orthorhombic Mg5AgAu6 in No. 71
functional: r2SCAN
Vzz(Ag): -0.23 ×10²¹ V/m²
Ag quadrupolar asymmetry parameter ηQ: 0.30

cubic CuAuSn in No. 216
functional: PET-OMAD-S (machine-learned potential)
speed of sound (longitudinal, polycrystalline): 3.208 km/s
polycrystalline shear wave velocity: 1.049 km/s
Debye temperature derived from elastic moduli: 134.2 K

NaCl in P63/mmc
functional: r2SCAN
bulk modulus: 21 GPa
measured: NaCl (halite, Fm-3m): bulk modulus = 24.9 GPa (298 K, adiabatic)

B19 TiAu martensite
functional: LDA
remark: doubtful: the result may owe much to the strain of another method's geometry
largest single-site spin moment (m_max): 0.467 μ_B
measured: ordered moment = 0.15 μB (orthorhombic Pmma, for Ti, neutron diffraction)

tetragonal W5Ge3 in No. 140, at 300 K
functional: r2SCAN
remark: metallic, and in good metals electrons carry most of the heat; the lattice part leaves out scattering by electrons, so may be too high
a-axis phonon thermal conductivity κph: 4.1 W/(m K)
LTC along the b-axis: 4.1 W/(m K)
lattice thermal conductivity along [001]: 5.2 W/(m K)

monoclinic Sr2MnSn2O8 in No. 12, Sn-119 Mossbauer data
functional: r2SCAN
Sn isomer shift relative to CaSnO3 or SnO2: 0.28 mm/s
QS(Sn): -0.89 mm/s
Vzz(Sn): 10.3 ×10²¹ V/m²
Sn quadrupolar asymmetry parameter ηQ: 0.52

trigonal Mg2Al2Se5 in No. 164, H(i) defect, in the growth that favours it most
functional: r²SCAN+rVV10 with HSE06 band edges
defect formation energy at mid-gap: 1.24 eV

monoclinic Ca2Sb2O2Se3 in No. 12
functional: HSE06 + SOC
Seebeck coefficient at zero doping and T = 900 K: -12 uV/K